Simulation summary

Task: estimate the PBEsol result for CeCu2P2 (space group I4/mmm).
Answer: volume 15.5 Å³ per atom

Q: What does r²SCAN+U give for Fr3Pu2Cl8 (space group P-1)?
A: The volume is 40.3 Å³ per atom.

Q: What does r²SCAN+rVV10 give for C11H6Fe3N2O8S2 (space group P-1)?
A: The volume is 13.0 Å³ per atom.

Q: What does r²SCAN give for a configurationally random alloy of ZnTixGe1−xO3 (x = 0.875) (space group R-3)?
A: The volume is 10.2 Å³ per atom.

Task: estimate the r²SCAN+rVV10 result for CsK2Au3P2 (space group R-3m).
Answer: volume 27.1 Å³ per atom

Q: What does PET-OMat-S (machine-learned potential) give for B5N4Sb (space group Imm2)?
A: The volume is 8.0 Å³ per atom.

Task: estimate the r²SCAN result for BPH (space group Cm).
Answer: volume 11.4 Å³ per atom

Task: estimate the r²SCAN result for Ti7Co3 (space group P63mc).
Answer: volume 15.2 Å³ per atom

Task: estimate the r²SCAN result for Ba2ScCrN4 (space group Cmcm).
Answer: volume 17.4 Å³ per atom

Task: estimate the r²SCAN, at 300 K with vibrations result for bcc Fe (space group Im-3m).
Answer: volume 11.9 Å³ per atom
In experiments on it, the volume is 11.76 Å³/atom (298 K, diffraction).

Q: What does r²SCAN+rVV10 give for Zn(BF4)2 (space group C2/c)?
A: The volume is 11.4 Å³ per atom.

Q: What does rev-vdW-DF2 give for SrH2CdO2Cl2 (space group P3m1)?
A: The volume is 16.6 Å³ per atom.

Q: What does r²SCAN give for Hf5Pd9P7 (space group Amm2)?
A: The volume is 15.5 Å³ per atom.
In the lab, it shows a volume of 15.42 Å³/atom (diffraction).

Q: What does HSE06 give for HfZr2Cu (space group P4/mmm)?
A: The volume is 20.3 Å³ per atom.

Q: What does LDA give for cubic TiH2?
A: The volume is 6.8 Å³ per atom.
Measurements on it find a volume of 7.42 Å³/atom (diffraction).

Task: estimate the r²SCAN+rVV10 result for InGaBr2 (space group P21/m).
Answer: volume 28.8 Å³ per atom

Task: estimate the r²SCAN result for LaRh3Sb (space group Imma).
Answer: volume 19.4 Å³ per atom

Task: estimate the r²SCAN+rVV10 result for In4AsP3 (space group I-42m).
Answer: volume 26.1 Å³ per atom

Task: estimate the r²SCAN result for ScTiTa2C3N (space group P4/nmm).
Answer: volume 10.9 Å³ per atom

Q: What does r²SCAN give for half-Heusler HfRhSb?
A: The volume is 20.5 Å³ per atom.

Task: estimate the r²SCAN result for CdSc2S4 (space group Fd-3m).
Answer: volume 22.3 Å³ per atom

Q: What does r²SCAN+rVV10 give for C6H6N2O5 (space group P-1)?
A: The volume is 9.0 Å³ per atom.
In experiments on it, the volume is 10.20 Å³/atom (293 K, diffraction).

Task: estimate the r²SCAN+U result for CaNiP2O7 (space group P-1).
Answer: volume 11.3 Å³ per atom
Experiment gives it a volume of 11.32 Å³/atom (diffraction).

Task: estimate the PBEsol result for In4Pd6SnPb (space group C2/m).
Answer: volume 17.8 Å³ per atom

Q: What does r²SCAN give for CaLaSeS (space group P4mm)?
A: The volume is 26.0 Å³ per atom.

Task: estimate the PET-OMAD-S+D3(BJ) (machine-learned potential) result for NaCa2PO (space group P4/mmm).
Answer: volume 17.7 Å³ per atom

Task: estimate the r²SCAN+U result for MgMnCr4O8 (space group F-43m).
Answer: volume 10.6 Å³ per atom

Q: What does PBEsol give for Pt2Cu (space group C2/c)?
A: The volume is 14.0 Å³ per atom.

Q: What does r²SCAN give for Tl2CrPaS4 (space group P2/m)?
A: The volume is 24.5 Å³ per atom.

Q: What does PBEsol give for BaSrF2 (space group R-3m) (-1.5% biaxial strain in the (0001) plane)?
A: The volume is 26.9 Å³ per atom.

Task: estimate the r²SCAN result for AcAu3Sc4O12 (space group Im-3).
Answer: volume 12.2 Å³ per atom

Task: estimate the r²SCAN result for NiPt2Ag (space group R3m).
Answer: volume 14.8 Å³ per atom